Computed values

With PBEsol+DMFT, we obtain for a slab cut parallel to the (100) plane of Sc4TiAs5 (~8 Å slab cut parallel to {310} of the cubic parent structure, with Lu occupying the outermost Sc sites) a Sommerfeld parameter γ of 9.07 mJ/(mol K²). Calculations on clinoenstatite-type magnesium metagermanate (MgGeO3) with a learned potential, harmonic, at constant volume, on a structure that the potential relaxed and DFT didn't yield a harmonic vibrational heat capacity at T = 298 K using a machine-learning force field (MLFF) of 87.0 J/(mol K). With r²SCAN, we obtain for monoclinic NaSr2PuO6 (P2_1/c) an isochoric heat capacity CV at T = 50 K of 44 J/(mol K), an isochoric heat capacity CV at T = 100 K of 102 J/(mol K), an isochoric heat capacity CV at T = 200 K of 174 J/(mol K), an isochoric heat capacity CV at T = 298 K of 206 J/(mol K), an isochoric heat capacity CV at T = 600 K of 237 J/(mol K) and an isochoric heat capacity CV at T = 1000 K of 245 J/(mol K). Calculations on the (110) surface of Ta3V (Fm-3m) (9.1 Å film) with PBEsol+DMFT yield a Sommerfeld parameter γ of 17.748 mJ/(mol K²). With r²SCAN, we obtain for rhombohedral Zr6CN3 (R3) an energy above the convex hull of 86 meV per atom, a cohesive energy per atom of 6.97 eV/atom, a D(EF) of 0.61 per eV per atom, a γ_bare of 14.5 mJ/(mol K²) and a density of 6.79 g/cm³. With r²SCAN, we obtain for matlockite-type praseodymium oxychloride (PrOCl) an isochoric heat capacity CV at T = 50 K of 16.5 J/(mol K), an isochoric heat capacity CV at T = 100 K of 37.8 J/(mol K), an isochoric heat capacity CV at T = 200 K of 57.6 J/(mol K), an isochoric heat capacity CV at T = 298 K of 65.7 J/(mol K), an isochoric heat capacity CV at T = 600 K of 72.3 J/(mol K) and an isochoric heat capacity CV at T = 1000 K of 73.8 J/(mol K). Calculations on rhombohedral AgBi2PdO6 (R3) with r²SCAN yield an energy above the convex hull of 85 meV per atom, a cohesive energy per atom of 3.63 eV/atom, a D(EF) of 0.20 per eV per atom, a γ_bare of 4.6 mJ/(mol K²), a density of 8.64 g/cm³ and a formation energy per atom including spin-orbit coupling of -0.679 eV/atom. With r²SCAN, we obtain for cubic Ti3Ag (Pm-3n) an energy above the convex hull of 58 meV per atom, a cohesive energy per atom of 4.21 eV/atom, a D(EF) of 1.05 per eV per atom, a γ_bare of 9.88 mJ/(mol K²) and a density of 6.20 g/cm³. With PET-OMAD-S (machine-learned potential), we obtain for monoclinic AlInV2O8 (C2/m) a linear CTE α_avg (300 K) of 6.497 ppm/°C, a Grüneisen γ(300 K) of 0.700, a constant-pressure heat capacity at 300 K of 216.0 J/(mol K) and a S(298.15 K) of 205.8 J/(mol K). Calculations on tetragonal PtNi2Pb (I-4m2) (lattice fixed to that of PtNi2Ga) with PBEsol+DMFT yield a Sommerfeld parameter γ of 5.116 mJ/(mol K²). With GGA-PBEsol, we obtain for cubic Nb3Te (Pm-3n) a lowest zone-center optical phonon frequency (negative if imaginary) of 116.4 cm⁻¹, a linear CTE α_avg (300 K) of 7.728 ppm/°C, a Grüneisen γ(300 K) of 1.937, a constant-pressure heat capacity at 300 K of 96.84 J/(mol K) and a S(298.15 K) of 128.20 J/(mol K). Calculations on PbSb2O6-type CaSb2O6 (P-31m) with r²SCAN yield an isochoric heat capacity CV at T = 50 K of 21.6 J/(mol K), an isochoric heat capacity CV at T = 100 K of 61.2 J/(mol K), an isochoric heat capacity CV at T = 200 K of 126.0 J/(mol K), an isochoric heat capacity CV at T = 298 K of 163.8 J/(mol K), an isochoric heat capacity CV at T = 600 K of 205.2 J/(mol K) and an isochoric heat capacity CV at T = 1000 K of 216.9 J/(mol K). With r²SCAN, we obtain for hexagonal Li2TaNbO4 (P-6m2) an entropy of lattice vibrations at 50 K of 3.2 J/(mol K), an entropy of lattice vibrations at 100 K of 17.6 J/(mol K), an entropy of lattice vibrations at 200 K of 68.8 J/(mol K), an entropy of lattice vibrations at 298 K of 120.8 J/(mol K), an entropy of lattice vibrations at 600 K of 240.0 J/(mol K) and an entropy of lattice vibrations at 1000 K of 336.8 J/(mol K). With r²SCAN, we obtain for monoclinic SrGe2O5 (C2/c) an entropy of lattice vibrations at 50 K of 8.8 J/(mol K), an entropy of lattice vibrations at 100 K of 34.4 J/(mol K), an entropy of lattice vibrations at 200 K of 93.6 J/(mol K), an entropy of lattice vibrations at 298 K of 146.4 J/(mol K), an entropy of lattice vibrations at 600 K of 263.2 J/(mol K) and an entropy of lattice vibrations at 1000 K of 360.0 J/(mol K). With r²SCAN+rVV10, we obtain for hexagonal BaAgBi (P6_3/mmc) an average atomic volume at 300 K of 33.13 Å³/atom, a density ρ at T = 300 K of 7.59 g/cm³, a B_static of 38 GPa, an inverse compressibility at 0 K of 37 GPa, an inverse compressibility at 300 K of 36 GPa and an isobaric heat capacity at 300 K of 75.0 J/(mol K). In experiments on BaAgBi (P63/mmc), the volume is 32.39 Å³/atom (diffraction). With r²SCAN, we obtain for hexagonal CrIr3 (P6_3/mmc) an energy above the convex hull of 41 meV per atom, a cohesive energy per atom of 6.42 eV/atom, a D(EF) of 0.66 per eV per atom, a γ_bare of 6.20 mJ/(mol K²), a density of 19.08 g/cm³ and a formation energy per atom including spin-orbit coupling of -0.209 eV/atom. Calculations on Sr2Zn5Sn (Cmcm) with r²SCAN yield an energy above the convex hull of 70 meV per atom, a cohesive energy per atom of 2.11 eV/atom, a D(EF) of 0.61 per eV per atom, a γ_bare of 11.52 mJ/(mol K²), a density of 5.74 g/cm³ and a formation energy per atom including spin-orbit coupling of -0.334 eV/atom. Calculations on a slab cut parallel to the (010) plane of Pt5Ni (~12 Å thick) with PBEsol+DMFT yield a Sommerfeld parameter γ of 31.050 mJ/(mol K²). With PBEsol+DMFT, we obtain for tetragonal PrTiGe (P4/nmm) a Sommerfeld parameter γ of 12.525 mJ/(mol K²). With r²SCAN+rVV10, we obtain for monoclinic Y4In3Te8 (C2/m) an energy above the convex hull of 90 meV per atom, a cohesive energy per atom of 4.17 eV/atom, a D(EF) of 0.47 per eV per atom, a γ_bare of 16.7 mJ/(mol K²), a density of 5.81 g/cm³ and a formation energy per atom including spin-orbit coupling of -1.142 eV/atom. With PBEsol+DMFT, we obtain for Hf3RhFe2Al3 (P-62m) a Sommerfeld parameter γ of 23.328 mJ/(mol K²). With r²SCAN, we obtain for LaPt2SnP (P4/nmm) an energy above the convex hull of 109 meV per atom, a cohesive energy per atom of 5.45 eV/atom, a D(EF) of 0.51 per eV per atom, a γ_bare of 6.00 mJ/(mol K²), a density of 11.02 g/cm³ and a formation energy per atom including spin-orbit coupling of -1.046 eV/atom. Calculations on tetragonal Sc4O5 (I4/m) with r²SCAN, harmonic, at constant volume yield a harmonic heat capacity CV at 298 K (r2SCAN) of 177.3 J/(mol K). With PBEsol+DMFT, we obtain for tetragonal Cr2Ru5Ir (I4/mmm) (remark: not the ground state) a Sommerfeld parameter γ of 26.576 mJ/(mol K²).